{"compound": "SiTe", "space_group": "Cmc21, No. 36", "method": "r2SCAN+rVV10", "number of 3p electrons per silicon atom in filled states": 2.6, "number of 5s electrons per tellurium atom in filled states": 1.8, "occupied Te 5s band center relative to the valence band maximum [eV]": -11.22, "number of 5p electrons per tellurium atom in filled states": 4.2, "occupied Te 5p band center relative to the valence band maximum [eV]": -2.79}
{"compound": "hexagonal Y2O3", "space_group": "P-3m1, No. 164", "method": "r2SCAN meta-GGA", "average Bader volume per Y atom [Å3]": 12.5, "average Bader volume per O atom [Å3]": 14.2}
{"compound": "hexagonal La2O3", "space_group": "P-3m1", "system": "N on O's site next to a vacancy of O", "method": "PBE0", "remark": "a level of N_O–v_O may be missing", "trap level Et − Ev (4+/2+) [eV]": 2.15, "trap level Et − Ev (2+/+) [eV]": 2.37, "trap level Et − Ev (+/0) [eV]": 4.19, "trap level Et − Ev (0/−) [eV]": 4.70, "trap level Et − Ev (−/2−) [eV]": 5.55}
{"compound": "BiAgO2", "space_group": "C2/m, No. 12", "method": "r2SCAN meta-GGA", "Pugh ratio (K/G)": 3.72, "speed of longitudinal sound waves [km s⁻¹]": 2.85, "shear sound velocity [km s⁻¹]": 1.27, "average acoustic velocity [km s⁻¹]": 1.43, "Debye temperature θD [K]": 161, "minimum lattice thermal conductivity κ_min [W m⁻¹ K⁻¹]": 0.43}
{"compound": "Pt8NiMo2", "space_group": "C2/m, No. 12", "method": "r2SCAN meta-GGA", "number of 4d electrons per molybdenum atom in filled states": 5.1, "occupied Mo 4d band centre relative to EF [eV]": -3.18, "number of 3d electrons per nickel atom in filled states": 8.7, "occupied Ni 3d band centre relative to EF [eV]": -1.95, "number of 5d electrons per platinum atom in filled states": 8.9, "occupied Pt 5d band centre relative to EF [eV]": -3.78}
{"compound": "NaH2N", "space_group": "P-421m, No. 113", "system": "(001)-plane biaxial strain: -1%", "method": "PBEsol+D3(BJ)", "strain energy [meV/atom]": 0.384, "half-trace of the in-plane stress tensor (compression negative) [GPa]": -0.695}
{"compound": "Ir2Mg2Ge", "space_group": "P4/mbm, No. 127", "method": "r2SCAN meta-GGA", "density of states at the Fermi level [per eV per atom]": 0.53}
{"compound": "NbFeCaSrO6", "space_group": "F-43m, No. 216", "method": "r2SCAN+U", "remark": "has imaginary modes; without LO-TO splitting", "ω_max(Γ) [cm⁻¹]": 868}
{"compound": "Ni3Ca4O10", "space_group": "C2/m, No. 12", "method": "r2SCAN meta-GGA", "calculated density [g/cm3]": 4.06, "formation energy with respect to competing phases [meV/atom]": 170, "atomization energy per atom [eV atom⁻¹]": 4.89}
{"compound": "InMgGe", "space_group": "P-62m, No. 189", "method": "r2SCAN meta-GGA", "nearest-neighbour Mg–Ge distance [Å]": 2.74, "nearest-neighbour In–Ge distance [Å]": 3.00}
{"compound": "La2Hf2O7(110) deposited on bcc W(110)", "method": "r2SCAN+rVV10", "remark": "an idealized interface; this method failed its lab check", "relaxed-ion inverse interface capacitance [m²/F]": 1.6, "EOT increase with ions allowed to relax [Å]": 0.5}
{"compound": "Nb8TeS3", "space_group": "I4mm", "method": "HSE06+D3(BJ)", "DOS near EF (about ±0.4 eV) [states/eV per atom]": 0.431, "mixing energy relative to Nb2Te and Nb2S in the P4/nmm structure [meV/atom]": 24.90}
{"compound": "Ir7Ti4Si6", "space_group": "Im-3m, No. 229", "method": "r2SCAN meta-GGA", "ε1 at 633 nm": 18, "imaginary part of the relative permittivity at 633 nm": 28}
{"compound": "Al6YCa", "space_group": "P4/mmm, No. 123", "method": "r2SCAN with the coupling to phonons", "Sommerfeld constant γ from r2SCAN [mJ/(mol K²)]": 8.37}
{"compound": "Cu2Pd", "space_group": "C2/m, No. 12", "system": "at 8 gigapascals", "method": "r2SCAN meta-GGA", "remark": "without LO-TO splitting", "ω_max(Γ) [cm⁻¹]": 268}
{"compound": "LaKSe2", "space_group": "P63/mmc, No. 194", "method": "SevenNet-0 (machine-learned potential)", "wavenumber of the lowest-lying optical phonon at the Brillouin zone centre (negative if imaginary) [cm⁻¹]": 27.96}
{"compound": "Al4IrLaSi2", "space_group": "P4/mmm, No. 123", "method": "r2SCAN meta-GGA", "(ρλ)_max (worst transport axis) [×10⁻¹⁶ Ω m²]": 29.7}
{"compound": "Mg4Ca3SrSi8O24", "space_group": "P2, No. 3", "method": "r2SCAN meta-GGA", "energy above hull (E_hull) [meV/atom]": 2, "atomization energy per atom [eV atom⁻¹]": 6.20, "calculated density [g/cm3]": 3.41}
{"compound": "YAM (Al2Y4O9)", "method": "r2SCAN meta-GGA", "Y root mean square displacement (1D RMSD) at 0 K [Å]": 0.036, "Al root mean square displacement (1D RMSD) at 0 K [Å]": 0.042, "O root mean square displacement (1D RMSD) at 0 K [Å]": 0.057}
{"compound": "In2Ni12VTa", "space_group": "I4/mmm, No. 139", "method": "r2SCAN meta-GGA", "calculated density [g/cm3]": 10.06, "mean nearest-neighbour distance [Å]": 2.501, "lattice parameter a [Å]": 5.153, "cell parameter along the c axis [Å]": 14.49, "mean bond length between the Ta site and its 12 nearest neighbours [Å]": 2.545}
{"compound": "U3SrCs2Se8", "space_group": "R3m, No. 160", "method": "r2SCAN+rVV10", "energy above hull (E_hull) [meV/atom]": 41, "atomization energy per atom [eV atom⁻¹]": 4.74, "calculated density [g/cm3]": 5.10, "energy of formation including the spin-orbit interaction [eV atom⁻¹]": -1.661}
{"compound": "junction between In0.8125Al0.1875As0.8125P0.1875 and InP grown on InP(001)", "method": "HSE06 + SOC", "Ec(InP) - Ec(In0.8125Al0.1875As0.8125P0.1875) [eV]": 0.124, "Ev(In0.8125Al0.1875As0.8125P0.1875) - Ev(InP) [eV]": 0.328, "computed bandgap of In0.8125Al0.1875As0.8125P0.1875 [eV]": 0.932, "computed bandgap of InP [eV]": 1.384}
{"compound": "TaF5", "space_group": "P21/c", "method": "r2SCAN+rVV10", "mean atomic volume [A^3/atom]": 14, "observed": "TaF5 (C2/m): volume 14.23 Å³/atom (diffraction)"}
{"compound": "ZrCuRbS3", "space_group": "Cmcm, No. 63", "method": "r2SCAN meta-GGA", "Pugh ratio (K/G)": 1.51, "speed of longitudinal sound waves [km s⁻¹]": 4.47, "shear sound velocity [km s⁻¹]": 2.65, "average acoustic velocity [km s⁻¹]": 2.94, "Debye temperature θD [K]": 309, "minimum lattice thermal conductivity κ_min [W m⁻¹ K⁻¹]": 0.68}
{"compound": "MoLuO4I", "space_group": "C2/m, No. 12", "method": "r2SCAN meta-GGA", "wavenumber of the lowest-lying optical phonon at the Brillouin zone centre (negative if imaginary) [cm⁻¹]": 31.72}
{"compound": "HgZnMgO3", "space_group": "P2/m, No. 10", "method": "DFT (PBEsol)", "computed minimum direct band gap [eV]": 0.862}
{"compound": "SrSbS2F", "space_group": "P-1, No. 2", "system": "tin substituting for antimony, Wyck. 2i, x/a = 0.27, y/b = 0.6, z/c = 0.63", "method": "r2SCAN+rVV10 with HSE06 band edges", "trap level Et − Ev (0/−) [eV]": 1.17, "trap depth Ec − Et (0/−) [eV]": 0.89}
{"compound": "triclinic Na4P4O12·4H2O", "method": "r2SCAN+rVV10", "calculated density [g/cm3]": 2.24, "formation energy with respect to competing phases [meV/atom]": 37, "atomization energy per atom [eV atom⁻¹]": 4.51, "observed": "NaH2PO4 (P21/c): density 2.36 g/cm³"}
{"compound": "wurtzite BeS", "space_group": "P63mc, No. 186", "system": "(0001)-plane biaxial strain: +1%", "method": "HSE06+BSE", "remark": "doubtful: the reference from which the result counts may be unsound", "ground-state direct-exciton binding energy [eV]": 0.315}
{"compound": "Rb3CO3F", "space_group": "R-3c, No. 167", "system": "p-type transport", "method": "r2SCAN + SOC", "remark": "The holes are so heavy that they may hop rather than move in bands, which the calculation assumes", "900 K Seebeck coefficient when doped to 1e+18 carriers per cubic centimeter [uV/K]": 787, "900 K Seebeck coefficient when doped to 1e+19 carriers per cubic centimeter [uV/K]": 589, "900 K Seebeck coefficient when doped to 1e+20 carriers per cubic centimeter [uV/K]": 390, "900 K Seebeck coefficient when doped to 1e+21 carriers per cubic centimeter [uV/K]": 186}
{"compound": "Pt2NbTa", "space_group": "C2/m, No. 12", "system": "(001)-plane biaxial strain: +1.6%", "method": "PET-MAD-S 1.6 (machine-learned potential)", "wavenumber of the lowest-lying optical phonon at the Brillouin zone centre (negative if imaginary) [cm⁻¹]": 71.39}
{"compound": "Ti2HfC3", "space_group": "I4/mmm, No. 139", "method": "MACE-MPA-0 (machine-learned potential)", "G_Hill [GPa]": 192.1, "Hill-averaged Young's modulus [GPa]": 456.7, "C11 [GPa]": 491.7, "C12 [GPa]": 139.5, "C13 [GPa]": 94.03, "C33 [GPa]": 561.2}